Simulation summary

cubic Al3BAs4 in P-43m by PET-OMAD-S (machine-learned potential) => orientation-averaged linear thermal expansion coefficient α_L(300 K) 4.498 ×10⁻⁶ K⁻¹, average Grüneisen parameter at 300 K 0.603, heat capacity at 300 K under constant pressure 171.84 J/(mol K), entropy (298.15 K) 205.76 J/(mol K)
monoclinic V4O7(OH) in Pm by PBEsol, quasi-harmonic to first order, at constant pressure => molar heat capacity C_p at 300 K using the PBEsol functional 240 J/(mol K)
orthorhombic Ba3In2N4 in Pnna by a learned potential, harmonic, at constant volume, on a structure that the potential relaxed and DFT didn't => MLIP harmonic C_V(298 K) 196.2 J/(mol K)
cubic PbBr2 in Fm-3m, temperature: 300 by self-consistent phonons (a learned potential corrected by PBEsol, on DFT's structure as the potential relaxed it when warm) => phonon free energy F_ph (300 K, SCPH, PBEsol-corrected machine-learning force field) -87.1 meV/atom, vibrational entropy at 300 K by SCPH in a potential corrected to PBEsol 158.7 J/(mol K), T_min for dynamical stability (SCPH, PBEsol-corrected MLIP) 0.0 K; vs experimental value: PbBr2 (Pnma): standard entropy 161.1 J/(mol K) (298 K)
ScGaN2 in Cm by DFT (PBEsol) => orientation-averaged linear thermal expansion coefficient α_L(300 K) 5.518 ×10⁻⁶ K⁻¹, average Grüneisen parameter at 300 K 0.975, heat capacity at 300 K under constant pressure 74.60 J/(mol K), entropy (298.15 K) 68.24 J/(mol K)
cubic perovskite YRh3B by PET-OMAD-S (machine-learned potential) => lowest zone-center optical phonon frequency (negative if imaginary) 122.1 cm-1, orientation-averaged linear thermal expansion coefficient α_L(300 K) 7.574 ×10⁻⁶ K⁻¹, average Grüneisen parameter at 300 K 1.679, heat capacity at 300 K under constant pressure 110.00 J/(mol K), entropy (298.15 K) 144.95 J/(mol K)
cubic HfTi3C4 in Pm-3m by DFT (PBEsol) => orientation-averaged linear thermal expansion coefficient α_L(300 K) 5.843 ×10⁻⁶ K⁻¹, average Grüneisen parameter at 300 K 1.628, heat capacity at 300 K under constant pressure 143.20 J/(mol K), entropy (298.15 K) 113.92 J/(mol K)
W2Te3O15 in R-3c, element: Te by a learned potential, harmonic, at constant volume, on a structure that the potential relaxed and DFT didn't => MLIP harmonic C_V(298 K) 352 J/(mol K)
D022 NbAl3 by PET-OMAD-S (machine-learned potential) => lowest zone-center optical phonon frequency (negative if imaginary) 177.0 cm-1, orientation-averaged linear thermal expansion coefficient α_L(300 K) 15.20 ×10⁻⁶ K⁻¹, linear thermal expansion coefficient perpendicular to the c axis at 300 K 12.61 ×10⁻⁶ K⁻¹, c-axis coefficient of thermal expansion (CTE) at 300 K 20.39 ×10⁻⁶ K⁻¹, average Grüneisen parameter at 300 K 2.226, heat capacity at 300 K under constant pressure 91.08 J/(mol K)
B1 LaP by DFT (PBEsol) => orientation-averaged linear thermal expansion coefficient α_L(300 K) 8.832 ×10⁻⁶ K⁻¹, average Grüneisen parameter at 300 K 1.406, heat capacity at 300 K under constant pressure 47.78 J/(mol K), entropy (298.15 K) 67.18 J/(mol K); vs experimental value: heat capacity 44.36 J/(mol K) (single crystal, 300 K, relaxation calorimetry)
tetragonal NiRu in P4/mmm by DFT (PBEsol) => lowest zone-center optical phonon frequency (negative if imaginary) 184.8 cm-1, orientation-averaged linear thermal expansion coefficient α_L(300 K) 8.643 ×10⁻⁶ K⁻¹, average Grüneisen parameter at 300 K 2.209, heat capacity at 300 K under constant pressure 49.14 J/(mol K), entropy (298.15 K) 59.92 J/(mol K)
tetragonal K2NiF5 in P4/mmm by PET-OMat, harmonic (on a structure that the potential relaxed and DFT didn't) => MLIP ratio of the top to the bottom of the first phonon gap (1 if gapless) 1.04, zero-point energy from a machine-learned potential 43.2 meV/atom, MLIP vibrational entropy S_vib at 298 K 243.2 J/(mol K), MLIP harmonic C_V(298 K) 174.4 J/(mol K)
rhombohedral ScAlN2 in R3m by PET-OMAD-S (machine-learned potential) => lowest zone-center optical phonon frequency (negative if imaginary) 165.8 cm-1, orientation-averaged linear thermal expansion coefficient α_L(300 K) 3.747 ×10⁻⁶ K⁻¹, linear thermal expansion coefficient perpendicular to the c axis at 300 K 5.391 ×10⁻⁶ K⁻¹, c-axis coefficient of thermal expansion (CTE) at 300 K 0.458 ×10⁻⁶ K⁻¹, average Grüneisen parameter at 300 K 0.784, heat capacity at 300 K under constant pressure 69.40 J/(mol K)
tetragonal InGa3As4 in P-4m2 by PET-OMAD-S (machine-learned potential) => lowest zone-center optical phonon frequency (negative if imaginary) 48.32 cm-1, orientation-averaged linear thermal expansion coefficient α_L(300 K) 5.874 ×10⁻⁶ K⁻¹, average Grüneisen parameter at 300 K 0.654, heat capacity at 300 K under constant pressure 188.56 J/(mol K), entropy (298.15 K) 283.68 J/(mol K)
ZrTi3C4 in Pm-3m by DFT (PBEsol) => orientation-averaged linear thermal expansion coefficient α_L(300 K) 6.019 ×10⁻⁶ K⁻¹, average Grüneisen parameter at 300 K 1.646, heat capacity at 300 K under constant pressure 143.68 J/(mol K), entropy (298.15 K) 109.12 J/(mol K)
AgCuAl in P3m1 by PET-OMAD-S (machine-learned potential) => entropy (298.15 K) 99.06 J/(mol K)
Zn5Al in Cmmm by r2SCAN, quasi-harmonic to first order, at constant pressure => constant-pressure heat capacity C_p at 300 K computed with the r2SCAN functional 154.8 J/(mol K)
rock-salt NaBr by PET-OMAD-S (machine-learned potential) => orientation-averaged linear thermal expansion coefficient α_L(300 K) 40.61 ×10⁻⁶ K⁻¹, average Grüneisen parameter at 300 K 1.655, heat capacity at 300 K under constant pressure 51.54 J/(mol K), entropy (298.15 K) 86.74 J/(mol K); vs experimental value: linear thermal expansion coefficient 41.8 10⁻⁶/K (cubic, single crystal), Grüneisen parameter 1.72 (NaCl structure, 298 K, thermal expansion data), heat capacity 51.4 J/(mol K) (298 K), standard entropy 86.82 J/(mol K) (single crystal, 298.15 K, low-temperature calorimetry)
cubic MgRh2Al in Fm-3m by PBEsol, harmonic, at constant volume => harmonic lattice specific heat at 298 K computed with the PBEsol functional 89.2 J/(mol K)
trigonal LaAl2Ge2 in P-3m1, element: Ge by PBEsol, harmonic => PBEsol first phonon gap edge ratio (upper/lower, 1 if gapless) 1.26, zero-point vibrational energy calculated with PBEsol 33.5 meV/atom, S_vib (298 K, PBEsol) 162.0 J/(mol K), Ge-projected mean phonon frequency from PBEsol 158 cm-1, mean force constant of Ge (PBEsol) 129 N/m, one-dimensional root mean square displacement of germanium atoms at 0 K (PBEsol) 0.0425 angstrom
TlInS2-II by PET-OMAD-S (machine-learned potential) => entropy (298.15 K) 163.56 J/(mol K)
DyInPb2 in P4/mmm by PBEsol, quasi-harmonic to first order, at constant pressure, with the electrons' part, if any => molar heat capacity C_p at 300 K using the PBEsol functional 103.2 J/(mol K)
orthorhombic LiHg2Cd in Cmcm by PET-OMAD, quasi-harmonic to first order, at constant pressure (on a structure that the potential relaxed and DFT didn't) => heat capacity at constant pressure at 300 K by a learned potential 104.0 J/(mol K)
rock-salt ZrC in Fm-3m by DFT (PBE) => orientation-averaged linear thermal expansion coefficient α_L(300 K) 5.925 ×10⁻⁶ K⁻¹, average Grüneisen parameter at 300 K 1.628, heat capacity at 300 K under constant pressure 38.54 J/(mol K), entropy (298.15 K) 34.32 J/(mol K); vs experimental value: linear thermal expansion coefficient 6.7 10⁻⁶/K (face-centred cubic, 293 to 873 K), heat capacity 38 J/(mol K), standard entropy 33 J/(mol K) (cubic)
YBS3 in Pna21 by PBEsol, quasi-harmonic to first order, at constant pressure, with the electrons' part, if any => molar heat capacity C_p at 300 K using the PBEsol functional 103.0 J/(mol K)
orthorhombic YSnGe in Cmcm, element: Sn by PBEsol, harmonic, at constant volume => harmonic lattice specific heat at 298 K computed with the PBEsol functional 72.3 J/(mol K)
La2MgZrO6 in P21/c, temperature: 300 by PET-OMat, anharmonic (SCPH), at 300 K, on a structure that the potential relaxed and DFT didn't => V(300 K) from SCPH with an ML potential 13.69 Å^3/atom, SCPH vibrational entropy S_vib at 300 K (MLIP) 225 J/(mol K)
ScTcB2 in Pnma by PBEsol, quasi-harmonic to first order, at constant pressure, with the electrons' part, if any => molar heat capacity C_p at 300 K using the PBEsol functional 74.0 J/(mol K)
Tm(OH)3 in P1 by r2SCAN, harmonic, at constant volume => r2SCAN harmonic phonon heat capacity at 298 K 101.5 J/(mol K)
cubic Cu3AgI4 in P-43m by DFT (PBEsol) => orientation-averaged linear thermal expansion coefficient α_L(300 K) 12.59 ×10⁻⁶ K⁻¹, average Grüneisen parameter at 300 K 1.170, heat capacity at 300 K under constant pressure 197.60 J/(mol K), entropy (298.15 K) 374.96 J/(mol K)
hexagonal HfAuAl in P6_3mc, element: Au by r2SCAN, harmonic, at constant volume => r2SCAN harmonic phonon heat capacity at 298 K 69.9 J/(mol K)
tetragonal VNi8Ga in P4/m, double counting: fixed, kelvin: 600 by PBEsol+DMFT at 600 K with a fixed double counting => magnetic-ion character at the poorer band edge in DMFT, set to 0 if gapless or if a wide band determines the gap 0.0 %, electronic heat capacity coefficient by DMFT 33 mJ/(mol K²)